DFT results

compound; symmetry; functional; result; experiment
Cu7Al; #225; r2SCAN; "electron–phonon coupling constant λ 0.18; share of the total EPC constant due to the three lowest-frequency phonon branches 22 %; superconducting transition temperature 0.00 K; Tc^aniso 0.00 K; electronic specific heat coefficient γ including electron-phonon enhancement 6.1 mJ/(K² mol of formula units); DOS at EF summed over both spin channels 0.27 per eV per atom"; -
Y3Ir2In3; P-62m; PBEsol+SOC; "electron–phonon coupling constant λ 0.57; share of the total EPC constant due to the three lowest-frequency phonon branches 33 %; superconducting transition temperature 1.2 K; Tc^aniso 1.4 K; superconducting transition temperature from the McMillan formula 1.4 K; critical temperature Tc estimated with the Allen–Dynes equation 1.4 K"; -
La3Ta2N6; I4/mmm; r2SCAN; "electron–phonon coupling constant λ 0.38; share of the total EPC constant due to the three lowest-frequency phonon branches 12 %; superconducting transition temperature 0.28 K; Tc^aniso 0.38 K; superconducting transition temperature from the McMillan formula 0.35 K; critical temperature Tc estimated with the Allen–Dynes equation 0.36 K"; -
Fe7Al2; P-3m1; PBEsol; "minority-spin electron-phonon coupling constant λ 0.66; minority-spin transport electron-phonon coupling constant 0.63"; -
MoPt2-type WPt2; -; PBEsol+SOC; "electron–phonon coupling constant λ 0.43; share of the total EPC constant due to the three lowest-frequency phonon branches 42 %; superconducting transition temperature 0.48 K; Tc^aniso 0.79 K; superconducting transition temperature from the McMillan formula 0.54 K; critical temperature Tc estimated with the Allen–Dynes equation 0.54 K"; -
PrRhIn; #189; r2SCAN; "electron–phonon coupling constant λ 0.65; share of the total EPC constant due to the three lowest-frequency phonon branches 28 %; Tc (superconducting, no 4f moments) 2.1 K; anisotropic superconducting Tc neglecting 4f magnetic moments 2.2 K; McMillan Tc neglecting 4f magnetic moments 2.3 K; Allen–Dynes Tc neglecting 4f magnetic moments 2.4 K"; -
LaPtSi2; Cmcm; PBEsol+SOC; "electron–phonon coupling constant λ 0.37; share of the total EPC constant due to the three lowest-frequency phonon branches 15 %; superconducting transition temperature 0.16 K; Tc^aniso 0.18 K; superconducting transition temperature from the McMillan formula 0.19 K; critical temperature Tc estimated with the Allen–Dynes equation 0.19 K"; -
SrAlSi; #187; r2SCAN; "electron–phonon coupling constant λ 0.74; share of the total EPC constant due to the three lowest-frequency phonon branches 61 %; superconducting transition temperature 4.7 K; Tc^aniso 5.1 K; superconducting transition temperature from the McMillan formula 5.0 K; critical temperature Tc estimated with the Allen–Dynes equation 5.2 K"; SrAlSi (phase not stated): superconducting temperature 5.1 K
Mg6Cu16Si7; #225; r2SCAN; "electron–phonon coupling constant λ 0.22; share of the total EPC constant due to the three lowest-frequency phonon branches 7 %; superconducting transition temperature 0.00 K; Tc^aniso 0.00 K; electronic specific heat coefficient γ including electron-phonon enhancement 15 mJ/(K² mol of formula units); DOS at EF summed over both spin channels 0.18 per eV per atom"; -
PtSnSi; #166; r2SCAN; "electron–phonon coupling constant λ 0.70; share of the total EPC constant due to the three lowest-frequency phonon branches 49 %; superconducting transition temperature 2.4 K; Tc^aniso 2.4 K; superconducting transition temperature from the McMillan formula 2.8 K; critical temperature Tc estimated with the Allen–Dynes equation 2.9 K"; -
Pr3TiSb5; #193; r2SCAN; "electron–phonon coupling constant λ 0.43; share of the total EPC constant due to the three lowest-frequency phonon branches 11 %; Tc (superconducting, no 4f moments) 0.34 K; anisotropic superconducting Tc neglecting 4f magnetic moments 0.42 K; McMillan Tc neglecting 4f magnetic moments 0.40 K; Allen–Dynes Tc neglecting 4f magnetic moments 0.41 K"; -
L12 MnPt3; Pm-3m; PBEsol; "minority-spin electron-phonon coupling constant λ 0.33; minority-spin transport electron-phonon coupling constant 0.35"; -
Zr3PtCu2Al3; #189; r2SCAN; "electron–phonon coupling constant λ 0.26; share of the total EPC constant due to the three lowest-frequency phonon branches 13 %; superconducting transition temperature 0.00 K; Tc^aniso 0.00 K; electronic specific heat coefficient γ including electron-phonon enhancement 11 mJ/(K² mol of formula units); DOS at EF summed over both spin channels 0.42 per eV per atom"; -
Fe6AlGe; #123; PBEsol; "minority-spin electron-phonon coupling constant λ 0.38; minority-spin transport electron-phonon coupling constant 0.38"; -
Nb4AuIn; Cmmm; r2SCAN; "electron–phonon coupling constant λ 0.45; share of the total EPC constant due to the three lowest-frequency phonon branches 13 %; superconducting transition temperature 0.69 K; Tc^aniso 0.81 K; superconducting transition temperature from the McMillan formula 0.79 K; critical temperature Tc estimated with the Allen–Dynes equation 0.81 K"; -
NbPt2; #71; r2SCAN; "electron–phonon coupling constant λ 0.43; share of the total EPC constant due to the three lowest-frequency phonon branches 37 %; superconducting transition temperature 0.47 K; Tc^aniso 0.66 K; superconducting transition temperature from the McMillan formula 0.53 K; critical temperature Tc estimated with the Allen–Dynes equation 0.54 K"; -
SnP3; R-3m; PBEsol+SOC; "electron–phonon coupling constant λ 0.44; share of the total EPC constant due to the three lowest-frequency phonon branches 21 %; superconducting transition temperature 0.62 K; Tc^aniso 0.79 K; superconducting transition temperature from the McMillan formula 0.78 K; critical temperature Tc estimated with the Allen–Dynes equation 0.79 K"; -
hexagonal osmium diboride; -; PBEsol+SOC; "electron–phonon coupling constant λ 0.52; share of the total EPC constant due to the three lowest-frequency phonon branches 63 %; superconducting transition temperature 2.0 K; Tc^aniso 3.2 K; superconducting transition temperature from the McMillan formula 2.4 K; critical temperature Tc estimated with the Allen–Dynes equation 2.4 K"; OsB2 (Pmmn): electron–phonon coupling constant 0.5 (by McMillan's formula, inverted McMillan formula), superconducting temperature 2.1 K (by heat capacity, on a single crystal)
V2AlC; R3m; r2SCAN; "electron–phonon coupling constant λ 0.39; share of the total EPC constant due to the three lowest-frequency phonon branches 35 %; superconducting transition temperature 0.50 K; Tc^aniso 0.48 K; superconducting transition temperature from the McMillan formula 0.58 K; critical temperature Tc estimated with the Allen–Dynes equation 0.58 K"; -
InSb2Te4; #166; PBEsol+SOC; "electron–phonon coupling constant λ 0.95; share of the total EPC constant due to the three lowest-frequency phonon branches 20 %; superconducting transition temperature 5.3 K; Tc^aniso 5.5 K; superconducting transition temperature from the McMillan formula 5.4 K; critical temperature Tc estimated with the Allen–Dynes equation 5.6 K"; -
HfAuGa; #187; PBEsol+SOC; "electron–phonon coupling constant λ 0.30; share of the total EPC constant due to the three lowest-frequency phonon branches 30 %; superconducting transition temperature 0.00 K; Tc^aniso 0.00 K; electronic specific heat coefficient γ including electron-phonon enhancement 3.1 mJ/(K² mol of formula units); DOS at EF summed over both spin channels 0.34 per eV per atom"; -
RhPdGe2; Pmc21; r2SCAN; "electron–phonon coupling constant λ 0.49; share of the total EPC constant due to the three lowest-frequency phonon branches 37 %; superconducting transition temperature 0.83 K; Tc^aniso 1.1 K; superconducting transition temperature from the McMillan formula 0.98 K; critical temperature Tc estimated with the Allen–Dynes equation 1.0 K"; -